compound & symmetry & theory & result & expt. \\
\hline
body-centered cubic thallium metal & - & LDA & C$_{44}$ 14.31 GPa; Poisson's ratio ν$_H$ in the Hill approximation 0.413; longitudinal wave velocity of the polycrystalline aggregate 2.090 km s⁻¹; S-wave velocity of the polycrystalline material 0.805 km s⁻¹; Debye temperature from elastic constants 90.44 K & C44 = 12 GPa (at 523 K, by inelastic neutron scattering); Tl (P63/mmc): longitudinal speed of sound = 1.63 km/s (293 K), transverse speed of sound = 480 m/s; Tl (hexagonal): Poisson's ratio = 0.45 (polycrystal, derived from measured elastic moduli); Tl (phase not stated): Debye temperature = 78.5 K (calorimetric, Debye fit near T/theta = 0.3) \\
AlCuTi$_2$ & I4/mmm, tetragonal & EAM (force field) & C$_{44}$ 56.14 GPa; Poisson's ratio ν$_H$ in the Hill approximation 0.350; longitudinal wave velocity of the polycrystalline aggregate 5.525 km s⁻¹; S-wave velocity of the polycrystalline material 2.653 km s⁻¹; Debye temperature from elastic constants 351.8 K & - \\
GeSi$_7$ & P3m1, trigonal & PET-OMAD-S (machine-learned potential) & C$_{44}$ 40.12 GPa; Poisson's ratio ν$_H$ in the Hill approximation 0.256; Vickers hardness H$_V$ from an empirical formula 7.307 GPa; longitudinal wave velocity of the polycrystalline aggregate 7.320 km s⁻¹; S-wave velocity of the polycrystalline material 4.194 km s⁻¹; Debye temperature from elastic constants 508.4 K & - \\
Al$_3$NP$_2$ & P3m1, trigonal & LDA & C$_{44}$ 43.90 GPa; Poisson's ratio ν$_H$ in the Hill approximation 0.297; Vickers hardness H$_V$ from an empirical formula 7.543 GPa; longitudinal wave velocity of the polycrystalline aggregate 8.108 km s⁻¹; S-wave velocity of the polycrystalline material 4.353 km s⁻¹; Debye temperature from elastic constants 568.8 K & - \\